Simulation summary

Mg2Co3Sb (R-3m); r²SCAN; log moment slope with log volume 0.78; hydrostatic bulk modulus 103 GPa
HgCsNO3Cl2 (No. 194); HSE06 (remark: doubtful: it relaxed to a cell whose proportions differ from the given one's by over 8%); computed smallest direct gap 4.650 eV; vs observed: band gap 3.1 eV
FeMn2 (No. 139); r²SCAN; bulk modulus 98 GPa
NbBiBaO6 (No. 163), electrons; r2SCAN + spin-orbit coupling; Seebeck coefficient at 600 K (doping 1e+18 per cm³) -612 μV/K; Seebeck coefficient at 600 K (doping 1e+19 per cm³) -414 μV/K; Seebeck coefficient at 600 K (doping 1e+20 per cm³) -219 μV/K; Seebeck coefficient at 600 K (doping 1e+21 per cm³) -52 μV/K